According to r2SCAN, cubic ordered Hf₀.₇₅Ti₀.₂₅C (Pm3̄m) has a unscreened plasma energy of free electrons of 3.51 eV, a lowest plasmon of 10.29 eV, a sunlight absorbed by an opaque piece of 50 %, a daylight through a 10 nm film of 30 % and a mean interband ε2 from 800 to 2500 nm of 25. At the r2SCAN level, a neutral Cd monovacancy (VCd) in monoclinic ordered Hg₀.₅Cd₀.₅O (C2/m) (Cd-rich chemical potentials) shows a formation energy of 5.81 eV. According to r2SCAN, orthorhombic LiMg₂ReN₄ (Pmn2₁) has an electron density of states mass of 4.6 m_e, an effective density of conduction states at 300 K of 2.5e+20 per cm³, a distance to the next conduction band of 0.00 eV, a hole mass of 3.0 m_e, a hole density of states mass of 6.6 m_e and an effective density of valence states at 300 K of 4.2e+20 per cm³. At the r2SCAN level, Ga2AsPS6Se2 (P1) shows a formation energy of -0.42 eV/atom. According to r2SCAN with HSE06 band edges, Zn on Si's site in beta-Si3N4 (P63/m) (remark: further charges may be stable) has a transition level above valence band (0/-1) of 1.03 eV, a transition level below conduction band (0/-1) of 4.74 eV, a transition level above valence band (-1/-2) of 1.73 eV and a transition level below conduction band (-1/-2) of 4.04 eV. At the r2SCAN level, monoclinic Zr₂(AsO₄)₂(SO₄) (Cc) shows a field gradient Vzz (S) of -0.96 ×10²¹ V/m², a field gradient's asymmetry (S) of 0.97, a quadrupole coupling size (S) of 1.62 MHz and a highest NQR line (S) of 0.927 MHz. According to r2SCAN+rVV10, a Sc(0001) contact to MoSe₂ monolayer (remark: the sheet didn't stay whole) has a unrelaxed work of separation of 2.35 J/m², a spacing of 1.97 Å, a work function of the contact of 3.68 eV and a change of vacuum level on adding the sheet of 0.671 eV. According to r2SCAN, rhombohedral LaNiRhGa (R3m) has an interband ε2 (0.5 eV) of 73, an interband ε2 (0.75 eV) of 53, an interband ε2 (1 eV) of 29, an interband ε2 (1.25 eV) of 22, an interband ε2 (1.5 eV) of 21 and an interband ε2 (2 eV) of 23. At the r2SCAN+rVV10 level, monoclinic TlCaPS₄ (P2₁/m) shows a field gradient Vzz (P) of -0.44 ×10²¹ V/m² and a field gradient's asymmetry (P) of 0.20. According to r2SCAN+rVV10 with HSE06 band edges, a cubic CaSe(100)/tetragonal Ba₂CaWO₆(001) heterostructure has a valence offset (film less substrate) of 2.28 eV and a conduction offset (film less substrate) of 0.883 eV. According to HSE06 with spin–orbit coupling, trigonal Bi₄SiSe₇ (P3̄m1) has a undoped conductivity over relaxation time (300 K) of 0.011 ×10¹⁸ per Ω m s, a undoped conductivity over relaxation time (600 K) of 0.41 ×10¹⁸ per Ω m s and a undoped conductivity over relaxation time (900 K) of 1.5 ×10¹⁸ per Ω m s. At the r2SCAN+rVV10 level, Ba8Bi3Sb2 (Cmmm) shows an electrons per atom (filled shells, Sb 5s) of 1.8, a band centre from the Fermi level (filled shells, Sb 5s) of -8.77 eV, an electrons per atom (filled shells, Sb 5p) of 4.9 and a band centre from the Fermi level (filled shells, Sb 5p) of -2.01 eV. According to r2SCAN+rVV10, rhombohedral RbLaS₂ (R3̄m) has a volume of 30.4 Å³/atom. In experiments on it, the volume is 30.54 Å³/atom (293 K, diffraction). At the r2SCAN level, monoclinic MnRuCu₃As (P2₁/m) shows a largest atomic moment of 3.95 μB, a magnetisation of 0.00 T, a size of the spin polarisation at Fermi level of 0.00 % and a lead of parallel spins over the best other order of -6 meV per magnetic atom. According to r2SCAN, Ca8N (Fm-3m) has a formation energy of -0.25 eV/atom. According to optB88-vdW, C16 Zr₂Ni (I4/mcm) has a net magnetic moment of 0.00 μB/atom. At the r2SCAN level, PmTh2Pd (Cmcm) shows a formation energy of -0.40 eV/atom. According to r2SCAN+rVV10, amorphous Si₀.₆₉Ge₀.₃₁O₂ (remark: a learned potential made the glass) has a Cahill-Pohl minimum thermal conductivity at 300 K of 0.90 W/(m K), a Cahill-Pohl minimum thermal conductivity at high temperature of 0.99 W/(m K), a longitudinal speed of sound of 4.97 km/s and a transverse speed of sound of 3.02 km/s. At the r2SCAN level, orthorhombic YFe₅Al (Pnma) shows a magnetisation of 1.32 T and a spin polarisation at Fermi level of -23 %. According to r2SCAN+rVV10, triclinic NaTiVTe₄ (P1) has a states at the Fermi level per eV per atom of its element (Ti 3d) of 0.48, a states at the Fermi level per eV per atom of its element (V 3d) of 0.90, a states at the Fermi level per eV per atom of its element (Te 5s) of 0.004 and a states at the Fermi level per eV per atom of its element (Te 5p) of 0.21. At the r2SCAN level, trigonal SrZrV₂O₈ (P3̄m1) shows a shear modulus of 28.1 GPa, a Young's modulus of 75.0 GPa, a Poisson ratio of 0.34, a density of 3.61 g/cm³, a hydrostatic bulk modulus of 74.8 GPa and a universal anisotropy index of 1.5. At the HSE06 with spin–orbit coupling level, trigonal MgZn₂P₂ (P3̄m1) shows a undoped conductivity over relaxation time (600 K) of 8.1e-05 ×10¹⁸ per Ω m s and a undoped conductivity over relaxation time (900 K) of 0.0082 ×10¹⁸ per Ω m s. According to DD-RSH-CAM, C incorporated on the Bi sublattice (CBi) in monoclinic Sr₂ZnBiP (P2₁/m) has a transition level above valence band (0/-1) of 0.00 eV and a transition level below conduction band (0/-1) of 0.92 eV. According to r2SCAN, rhombohedral Na₃In₃HfS₈ (R3̄m) has a distance to the next valence band of 0.00 eV.